Formula; Space group; Functional; Remark; Result; observed
ilmenite-type MgGeO3; R-3; PET-OMAD-S (machine-learned potential); -; "mean linear thermal expansivity at 300 K 7.323 10⁻⁶/K; basal-plane linear expansion coefficient α⊥ at 300 K 7.522 10⁻⁶/K; c-axis coefficient of thermal expansion (CTE) at 300 K 6.927 10⁻⁶/K; mean Gruneisen parameter ⟨γ⟩ (300 K) 1.231; Cp at 300 K 90.75 J/(mol K); third-law entropy at 298.15 K 72.25 J/(mol K)"; "linear thermal expansion coefficient 7.77 10⁻⁶/K (333 K, X-ray powder diffraction), linear thermal expansion coefficient 6.84 10⁻⁶/K (in the basal plane, 315 K, X-ray powder diffraction); MgGeO3 (phase not stated): standard entropy 70.5 J/(mol K) (298 K)"
beta-SnTe; -; DFT (PBEsol); -; "mean linear thermal expansivity at 300 K 18.29 10⁻⁶/K; mean Gruneisen parameter ⟨γ⟩ (300 K) 2.077; Cp at 300 K 50.88 J/(mol K); third-law entropy at 298.15 K 99.76 J/(mol K)"; linear thermal expansion coefficient 20.8 10⁻⁶/K (300 K), heat capacity 12 cal/(mol K) (NaCl type, 300 K), standard entropy 98.7 J/(mol K) (298 K)
Rh3Ru; Pm-3m; DFT (PBEsol); -; "mean linear thermal expansivity at 300 K 7.624 10⁻⁶/K; mean Gruneisen parameter ⟨γ⟩ (300 K) 2.366; Cp at 300 K 98.60 J/(mol K); third-law entropy at 298.15 K 122.76 J/(mol K)"; -
InPd; Pm-3m; r2SCAN meta-GGA; -; "mean linear thermal expansivity at 300 K 18.89 10⁻⁶/K; mean Gruneisen parameter ⟨γ⟩ (300 K) 3.265; Cp at 300 K 51.90 J/(mol K); third-law entropy at 298.15 K 89.10 J/(mol K)"; -
CuAu-ordered AlGaN2; P-4m2; DFT (PBEsol); -; "mean linear thermal expansivity at 300 K 3.446 10⁻⁶/K; mean Gruneisen parameter ⟨γ⟩ (300 K) 0.804; Cp at 300 K 66.20 J/(mol K); third-law entropy at 298.15 K 53.44 J/(mol K)"; -
Sc2Pt2BiSb; P-4m2; r2SCAN meta-GGA; -; "mean linear thermal expansivity at 300 K 9.076 10⁻⁶/K; mean Gruneisen parameter ⟨γ⟩ (300 K) 1.779; Cp at 300 K 144.54 J/(mol K); third-law entropy at 298.15 K 218.52 J/(mol K)"; -
KLaTe2; R-3m; PET-OMAD-S (machine-learned potential); -; "mean linear thermal expansivity at 300 K 13.44 10⁻⁶/K; mean Gruneisen parameter ⟨γ⟩ (300 K) 0.928; Cp at 300 K 99.32 J/(mol K); third-law entropy at 298.15 K 198.24 J/(mol K)"; -
LuInSi2O7; C2; PET-OMAD-S (machine-learned potential); -; "mean linear thermal expansivity at 300 K -0.838 10⁻⁶/K; mean Gruneisen parameter ⟨γ⟩ (300 K) -0.150; Cp at 300 K 192.7 J/(mol K); third-law entropy at 298.15 K 199.0 J/(mol K)"; -
A15 PtMo3; Pm-3n; r2SCAN meta-GGA; -; "mean linear thermal expansivity at 300 K 7.193 10⁻⁶/K; mean Gruneisen parameter ⟨γ⟩ (300 K) 2.361; Cp at 300 K 98.80 J/(mol K); third-law entropy at 298.15 K 140.08 J/(mol K)"; -
Na2K; P63/mmc; DFT (PBEsol); doubtful; "mean linear thermal expansivity at 300 K 56.06 10⁻⁶/K; mean Gruneisen parameter ⟨γ⟩ (300 K) 1.132; Cp at 300 K 79.38 J/(mol K); third-law entropy at 298.15 K 155.94 J/(mol K)"; -
PdS; P42/mmc; PET-OMAD-S (machine-learned potential); -; "mean linear thermal expansivity at 300 K 9.200 10⁻⁶/K; mean Gruneisen parameter ⟨γ⟩ (300 K) 1.271; Cp at 300 K 44.40 J/(mol K); third-law entropy at 298.15 K 57.00 J/(mol K)"; PdS (P42/m): heat capacity 43.64 J/(mol K) (298.15 K, adiabatic), standard entropy 46 J/(mol K) (298 K)
cubic TiS2; Fd-3m; PET-OMAD-S (machine-learned potential); -; "mean linear thermal expansivity at 300 K 18.11 10⁻⁶/K; mean Gruneisen parameter ⟨γ⟩ (300 K) 1.329; Cp at 300 K 68.64 J/(mol K); third-law entropy at 298.15 K 79.65 J/(mol K)"; "TiS2 (A (low-temperature solid), P-3m1): heat capacity 67.91 J/(mol K) (298 K); TiS2 (C6 (CdI2 type), P-3m1): linear thermal expansion coefficient 19.4 10⁻⁶/K (along c, 298 K, near-stoichiometric, slightly Ti-rich); TiS2 (P-3m1): standard entropy 78.4 J/(mol K) (298.15 K)"